First-principles data

Within DFT-r2SCAN, fergusonite SmNbO4 (at 600 K) is found to have a phonon frequency below which 50% of the heat is carried for a grain size of 100 nm of 84 cm^-1 and a phonon frequency below which 90% of the heat is carried for a grain size of 100 nm of 414 cm^-1. Within DFT-r2SCAN, LiAgGa2O4 [Pc, #7] is found to have a net magnetization of 0.00 Bohr magnetons per atom. Within DFT-r2SCAN, YNiCuSn [F-43m, #216] is found to have a stiffness matrix element C11 of 156 GPa, a stiffness matrix element C12 of 87.0 GPa and a stiffness matrix element C44 of 43.0 GPa. HfTiN [P3m1, #156] was studied in DFT-r2SCAN, where its number of electrons per f.u. not assigned to any atom equals 0.11. Experimentally, U3Si (Pm-3m) has a volume of 20.52 Å³/atom (diffraction). U3Si [P42/mmc, #131] (no spin) was studied in DFT-r2SCAN, where its V/N equals 19.9 Å^3/atom. Within DFT-r2SCAN, YNi2Si2 [I4/mmm, #139] is found to have an rms Fermi velocity of 0.48 ×10⁶ m/s, an Allen–Dynes logarithmically averaged phonon energy of 21 meV, an Allen–Dynes root-mean-square phonon frequency ω2 of 26 meV, a λ⟨ω²⟩ of 270 meV², a median phonon energy weighted by α²F(ω)/ω of 19 meV and a maximum phonon energy of 48 meV. monolayer BiITe stacked on monolayer GeBi2Te4 was studied in r2SCAN+rVV10, where its binding energy Eb equals 13.0 meV/Å², its d_interlayer equals 3.60 Å and its interface dipole equals -0.0178 eV. TlInCr2O8 [P-3m1, #164] was studied in DFT-r2SCAN, where its calculated direct band gap with SOC equals 3.10 eV. Li4Ti3V5O16 [P1, #1] was studied in r2SCAN+U, where its energy above the convex hull equals 19 meV/atom and its mass density equals 4.01 g/cc. PdPtS2 [Pmmm, #47] was studied in r2SCAN+SOC (remark: The undoped crystal's own electrons and holes change the coefficient by 10 μV/K or more up to 10¹⁹ per cm³ at 300 K, up to 10²⁰ at 600 K and up to 10²⁰ at 900 K, and the second set's often at heavier doping and lower temperature too. Those values hang on the gap, and on giving electrons and holes the same relaxation time. r2SCAN usually makes a gap too narrow. HSE06 gives these bands a gap of 0.96 eV), where its Sa (undoped, 300 K) equals 258 μV/K, its Sa (undoped, 600 K) equals 157 μV/K, its Sa (undoped, 900 K) equals 105 μV/K, its Sb (undoped, 300 K) equals 11 μV/K, its Sb (undoped, 600 K) equals -44 μV/K and its Sb (undoped, 900 K) equals -56 μV/K. SrZnAl [P-6m2, #187] was studied in DFT-r2SCAN, where its avg. Bader vol. (Sr) equals 20.3 Å3, its avg. Bader vol. (Zn) equals 29.5 Å3 and its avg. Bader vol. (Al) equals 27.4 Å3. Measurements on unstrained ZnTa2O6 (Pbcn) find a static permittivity of 37.6 (ceramic, microwave frequency). ZnTa2O6 [P42/mnm] (+1.5% uniaxial strain along [001]) was studied in DFT-r2SCAN, where its ε(0) equals 41.8.